Computed values

Crystal, Space group, System, Functional, Remark, Result, experiment
double perovskite ReSr2LiO6, I4/m, -, DFT (r2SCAN), -, ρ_calc 6.33 g cm⁻³; formation energy ΔEcp relative to the most competing phases -26 meV atom⁻¹; crystal binding energy relative to isolated atoms 5.55 eV/atom, -
Ca2TeO5, C2/c, -, SevenNet-0 (machine-learned potential), -, lowest optical phonon frequency at Γ (imaginary shown as negative) 75.43 1/cm, -
LiSc2Cl6, C2/c, -, DFT (r2SCAN), -, ρ_calc 2.38 g cm⁻³; crystal binding energy relative to isolated atoms 4.22 eV/atom, -
TiMnFeCo, F-43m, -, DFT (r2SCAN), -, ρ_calc 7.22 g cm⁻³; crystal binding energy relative to isolated atoms 4.49 eV/atom; density of states at the Fermi level 0.792 per eV per atom, -
triclinic As2I4NH3, P1, -, r²SCAN+D4, -, heat of formation -0.23 eV/atom, -
half-Heusler PtHfGe, -, +2.4% [001] uniaxial strain, HSE06@PBE, -, calculated minimum vertical band gap 1.810 eV, -
BiSbSe3, -, "sheet, two layers, turned 180°, Se over Se", PBE+D3(BJ), -, bilayer binding energy 0.220 J/m^2, -
trigonal Cd3HgS2Se2, P3m1, (0001) in-plane biaxial strain of +2%, DFT (PBEsol), -, calculated minimum vertical band gap 0.208 eV, -
HfTaCo2, Fm-3m, -, DFT (r2SCAN), -, shear modulus G 71.3 GPa; modulus of elasticity 190 GPa, -
tetragonal InPS4, I-4, -, hybrid DFT (HSE06), -, calculated electronic band gap 3.49 eV, band gap 3.44 eV
trigonal SbCuS2, P3m1, -, DFT (r2SCAN), -, hole eff. mass (directional harmonic avg.) 0.630 m0, -
ZrSiTe, P4/nmm, -, DFT (PBE), -, compression modulus 31 GPa, "bulk modulus 40.9 GPa (single crystal, high-pressure single-crystal X-ray diffraction)"
cubic NaK3F4, Pm-3m, -, DFT (PBEsol), doubtful: the cell and its end members may not have kept one structure, ΔH_mix relative to NaF (Fm-3m) and KF (Fm-3m) 47.18 meV atom⁻¹, -
monoclinic Sn2GeSe6, C2/m, "isolated sheet, number of layers: 1", PBE+D3(BJ), -, cleaving energy 0.38 J/m^2, -
cubic perovskite MgAgF3, Pm-3m, -, PET-MAD-S 1.6 (machine-learned potential), -, heat of formation -2.78 eV/atom, -
tetragonal NbTi3N4, P4/mmm, -, GFN1-xTB (tight binding), -, Voigt–Reuss–Hill shear modulus 118.6 GPa; E_Hill 307.3 GPa; elastic tensor component C11 428.7 GPa; elastic tensor component C12 187.1 GPa; elastic tensor component C13 154.8 GPa; elastic tensor component C33 404.5 GPa, -